First-principles data

Compound, Space group, System, lab value, Method, Volume per atom [A^3/atom]
CoZr₄, Ibam, -, -, GGA-PBEsol, 19.8
La₈Rh₂Ru₃, C2/m, -, -, r²SCAN, 29.9
Co₄Fe, P3̄m1, -, -, PET-OMat-S (machine-learned potential), 10.9
GeMo₂, P3̄m1, -, -, HSE06, 15.1
BrH₄ILiNaO₂, Pm, at 4 GPa, -, r²SCAN, 13.7
Na2PbGeS4, I-42m, -, -, GGA-PBEsol, 23.6
AgLi₂Sn, F4̄3m, -, volume = 17.58 Å³/atom (diffraction), r²SCAN, 17.5
Y2Mg3, P4/mmm, -, -, r²SCAN, 26.7
BrOTi, Pmmn, -, volume = 18.77 Å³/atom (diffraction), r²SCAN, 19.4
(ScₓIn₁₋ₓ)₂Ge₂O₇ (x = 0.9), C2/m, randomly mixed alloy, -, r²SCAN, 12.5
Ge₅Y₂, Pmmn, -, -, PET-OMat-S (machine-learned potential), 21.2
I₂Na₂Rb₂S, I4/mmm, -, -, r2SCAN+rVV10, 37.5
Ge₃Ta₅, I4/mcm, -, -, BEEF-vdW, 16.8
S₅Te₃TiW₃, P3m1, -, -, HSE06+D3(BJ), 19.2
AsInY₂, Cmcm, -, -, r2SCAN+rVV10, 26.2
KTlIn6Ga4O16, P2/m, -, -, r²SCAN, 12.5
Se₄Ta₃V₃, Amm2, -, -, r2SCAN+rVV10, 17.9
Be₂F₈K₃Tl, P3̄m1, -, -, r²SCAN, 16.6
CuGa₂Ti, Cmcm, -, -, GGA-PBEsol, 14.5
ordered Al₀.₂₅Ga₀.₇₅As₀.₂₅Sb₀.₇₅, P3m1, -1% biaxial strain in the (0001) plane, -, r²SCAN, 27.1
Cd₃Pb₃S₂Te₄, P4mm, -, -, GGA-PBEsol, 28.1
Cu₂SSe₂Sn, Cmc2₁, -, -, r²SCAN, 22.2
AuCaIn₄, Cmcm, -, -, r²SCAN, 24.5
Ga₁₀Ge₉N₂₆Zn₆, P3, -, -, r²SCAN, 11.5
TiInC, P21/m, -, -, r²SCAN, 15.6
InNi₂O₆Pb, R3, -, -, r²SCAN, 11.1
IrCo3, Imm2, -, -, SevenNet-0 (machine-learned potential), 11.6
(NH4)2Zn(H2P2O7)2·2H2O, P-1, -, "volume = 9.61 Å³/atom (301 K, diffraction)", r2SCAN+rVV10, 9.1
AuBaIn₃, I4mm, -, -, HSE06, 28.0
LiO₂Ta, P6₃/mmc, -, -, r2SCAN+D4, 9.4
Np(HPO3)2, C2/m, -, -, r2SCAN+rVV10, 13.4
RhSc₃Zn₂, Cmmm, -, -, r²SCAN, 17.8